We ran r2SCAN on ZrGeO4 (I41/a) and found that its C33 is 320 GPa, its C44 is 79.4 GPa and its C66 is 108 GPa. When tau-MnAl (P4/mmm) (-0.8% biaxial strain in the (110) plane) is calculated with PBEsol, the softest optical mode frequency at q = 0 (negative if unstable) is 294.8 cm^-1. We ran PBEsol on Cu2ScYO2S2 (P4mm) and found that its softest optical mode frequency at q = 0 (negative if unstable) is 45.03 cm^-1, its orientationally averaged electronic relative permittivity εr,∞ is 8.124 and its zero-frequency electronic refractive index (directional average) is 2.850. We ran r2SCAN on BiYO3 (R3c) (remark: signs depend on the cell's orientation) and found that its ionic contribution to the clamped EO tensor element r33 is -11.6 pm/V, its ionic contribution to the clamped EO tensor element r13 is -10.4 pm/V, its ionic contribution to the clamped EO tensor element r51 is -9.41 pm/V and its ionic contribution to the clamped EO tensor element r22 is -5.58 pm/V. We ran N12-SX on a (100)-oriented surface of PbCs2F2Cl2 (I4/mmm) (7.3 Å thick) and found that its surface EA is 1.2 eV. When C11H21AlO6 (P-1) is calculated with r²SCAN+rVV10, the me* is 18.00 m₀. We ran r2SCAN on LaYGa3 (Cmcm) and found that its unscreened intraband plasma energy is 2.63 eV, its minimum unscreened plasma energy over polarizations is 1.79 eV, its lowest bulk plasmon energy is 13.23 eV, its solar absorptance of an opaque sample is 50 %, its visible transmittance T_vis at a film thickness of 10 nm is 32 % and its spectral width of the indefinite-permittivity range is 0.03 eV. When IrRhLaGe2 (P4/nmm) is calculated with r2SCAN, the shear modulus μ is 50.4 GPa, the elastic modulus (E) is 136 GPa, the Poisson's ratio ν is 0.35, the calculated density is 10.3 g/cm3, the bulk modulus −V(∂P/∂V) is 151 GPa and the universal anisotropy index (5G_V/GR + KV/KR − 6) is 0.14. We ran r²SCAN+rVV10 shifted to the HSE06 gap on CrRbP2Se4S3 (C2) and found that its theoretical onset–gap separation (E_onset − E_gap) is 0.05 eV, its photon energy at which the direct absorption coefficient reaches 10 μm⁻¹ is 2.92 eV, its 589 nm absorption coefficient due to k-conserving transitions is 0.00 per μm and its ideal solar conversion efficiency of a 0.5 micron thick PV cell without phonon-assisted absorption is 9.5 %. We ran HSE06 on a (10-10)-oriented surface of Ru3Sc3Ge2Si (P-62m) (6.0 Å thick) and found that its work function is 3.9 eV. When AuKSe2 (P4/mbm) ((100) in-plane biaxial strain of -3%) is calculated with HSE06, the softest optical mode frequency at q = 0 (negative if unstable) is 18.10 cm^-1. When Zn12Ag5La2 (R-3m) is calculated with r2SCAN, the plasma frequency is 4.15 eV, the Fermi-surface rms average of vF is 5.63 ×10⁵ m/s, the figure of merit ρ0λ is 17.0 ×10⁻¹⁶ Ω m², the plasma frequency along the direction where it is lowest is 4.02 eV, the largest principal value of ωp is 4.41 eV and the ρ × λ (best axis) is 15.0 ×10⁻¹⁶ Ω m². When P213 CoSi(110) on Pnma SnS(100) is calculated with r²SCAN+rVV10 with HSE06 band edges (remark: this method failed a lab check: a barrier's change between two metals on one substrate), the hole Schottky barrier is 0.68 eV. We ran r²SCAN+rVV10 shifted to the HSE06 gap on ZnBa2SbN (P21/m) and found that its 589 nm refractive index for polarization 18° off the c-axis is 3.31, its refractive index for 589 nm light polarised parallel to the b-axis is 3.95 and its refractive index for 589 nm light polarised at an angle of 37° to the a-axis is 3.99. We ran r2SCAN on BaVNiP2 (I-4m2) and found that its formation energy is -1.0 eV/atom. We ran r2SCAN on ZnCuPdLa (R3m) (remark: metallic, and in good metals electrons carry most of the heat) and found that its B/G ratio is 2.87, its longitudinal elastic wave velocity (vl) is 3.89 km s⁻¹, its sound velocity vT (shear mode) is 1.90 km s⁻¹, its Debye velocity is 2.13 km s⁻¹, its Debye temperature TD is 234 K and its κ_min is 0.58 W/(m·K). We ran r2SCAN on Pt14FeNb (P4/mmm) and found that its largest spin magnetic moment in an atom-centered sphere is 3.60 μB. We ran HSE06+SOC on p-type carriers in defect chalcopyrite Ga2HgSe4 and found that its highest power factor normalised by the relaxation time at room temperature is 9.7 ×10¹⁰ W/(m K² s), its highest power factor normalised by the relaxation time at 600 K is 30 ×10¹⁰ W/(m K² s) and its highest power factor normalised by the relaxation time at 900 K is 47 ×10¹⁰ W/(m K² s). We ran r²SCAN+rVV10 on Pu2AgKCl8 (P2/m) and found that its first-neighbor distance r(Pu–Cl) is 2.66 Å, its first-neighbor distance r(Ag–Cl) is 2.68 Å and its first-neighbor distance r(K–Cl) is 3.00 Å. We ran r2SCAN on LaCu3Cr4O12 (Im-3) and found that its bulk modulus is 228 GPa. We ran HSE06 on C15H13ClN2O (P21) and found that its theoretical smallest direct gap is 4.29 eV and its theoretical energy gap including spin-orbit interaction is 4.22 eV. We ran r2SCAN on the (100) surface of AcZnAsO (P4/nmm) (8.3 Å film) and found that its surface EA is 2.4 eV. We ran PBE0 on ZrSiO4 (Pmmm) (cell parameters taken from GeSiO4) and found that its theoretical band gap Eg is 4.0 eV. As measured, unstrained ZrSiO4 (I41/amd) has a band gap of 7.1 eV (estimate from synchrotron-excited luminescence spectra). When amorphous Ti-Pb-O (cation ratio Ti:Pb = 60:40) is calculated with r²SCAN+rVV10 (remark: a learned potential made the glass; this method failed its lab check; its conductivities tend to be low), the κAF(100 K) is 0.314 W/(m·K), the κAF(150 K) is 0.439 W/(m·K), the κAF(200 K) is 0.530 W/(m·K), the κAF(250 K) is 0.596 W/(m·K), the κAF(400 K) is 0.702 W/(m·K) and the κAF(500 K) is 0.736 W/(m·K). When MoWNb (Fmm2) is calculated with Meep, on r²SCAN, the dense L/S contrast of the mask is 89.8 % and the mask-induced best-focus difference between two pitches is 12.7 nm. When Ti2SiC (P4/mmm) (-1% uniaxial strain along [100]) is calculated with PBEsol, the softest optical mode frequency at q = 0 (negative if unstable) is 53.33 cm^-1. We ran AM05 on SnTi2Pb3O9 (Cm) and found that its theoretical band gap Eg is 2.3 eV. We ran r2SCAN on Sr3AuAl3Ge2 (P-62m) and found that its reflection dip wavelength λ_dip is 460 nm and its minimum reflectance of the dip is 52 %. We ran r2SCAN on GdCuW2O8 (P-1) and found that its hole mass 7° off [110] is 7.5 m₀, its hole mass 7° off [101] is 24 m₀ and its hole mass 4° off [011] is 32 m₀. We ran r²SCAN with HSE06 band edges on Li substituting for Mg in InMgYS4 (Imma) and found that its free-to-bound emission linewidth at room temperature (electron capture in charge state 0) is 0.45 eV. We ran r²SCAN+rVV10 on Zr3ON (R-3) and found that its atomic volume is 14 Å³/atom. When Pd3Au5 (Cmmm) is calculated with r2SCAN, the formation energy is -0.1 eV/atom.